DFT results

compound & symmetry & system & functional & remark & result & lab value \\
\hline
PuF$_5$ & I4/m, tetragonal & - & r²SCAN+rVV10 shifted to the HSE06 gap & - & E$_{onset}$ (direct absorption, α = 1/μm) 3.88 eV; calculated optical absorption onset relative to E$_g$ 0.20 eV; E$_{onset}$ (direct absorption, α = 10/μm) 5.69 eV; coefficient of direct absorption for 589 nm light 0.00 per μm; ideal PCE at 0.5 μm absorber thickness (direct transitions only) 0.1 % & - \\
V$_2$FeAg$_2$RbO$_8$ & P$\bar{3}$, trigonal & - & r²SCAN+U & - & energy above hull (E$_{hull}$) 0.0 meV/atom; crystal density 5.07 g cm⁻³ & - \\
InScTe$_3$ & Cmc2$_1$, orthorhombic & point defect $\mathrm{Te_{In}}$ & HSE06 & - & donor level (+1/0) above E$_v$ 0.50 eV; donor level (+1/0) below E$_c$ 0.66 eV; acceptor level (0/−1) above E$_v$ 0.64 eV; acceptor level (0/−1) below E$_c$ 0.52 eV & - \\
ScGeSbSe$_4$ & R3m, rhombohedral & - & rVV10 & - & volume per atom 25.9 Å³/atom & - \\
Ga$_6$PAs$_5$ & P$\bar{4}$m2, tetragonal & neutral point defect $\mathrm{V_{Ga}}$ (site 3 of 3), 24-site supercell & LDA & - & calculated max. energy gap near E$_F$ 0.474 eV; calculated gap between the highest occupied and lowest unoccupied levels 0.000 eV & - \\
GaDy & Cmcm, orthorhombic & - & r²SCAN & 4f moments left out & maximum local magnetic moment 0.08 μ_B; μ_0M_s 0.06 T; magnitude of the spin polarization at the Fermi level 38 %; E(lowest non-FM order) − E(FM) 8 meV per magnetic atom & ordered moment 9.8 μB (for Dy, give or take 0.2, at 3 K, by neutron diffraction) \\
calcite-type AlBO$_3$ & - & absolute temperature 300 K & r²SCAN & - & a-axis lattice thermal conductivity 45 W m⁻¹ K⁻¹; lattice thermal conductivity along the b axis 45 W m⁻¹ K⁻¹; lattice thermal conductivity κ$_l$ in the c direction 42 W m⁻¹ K⁻¹ & - \\
Cd$_2$Mg$_4$STe$_5$ & P3m1, trigonal & - & LDA & - & volume per atom 24.8 Å³/atom & - \\